Simulation summary

spinel ZnAl2Se4 by HSE => calculated band gap Eg 2.5 eV; vs experimental value: ZnAl2Se4 (I-4): band gap 3.52 eV (13 K, optical energy gap)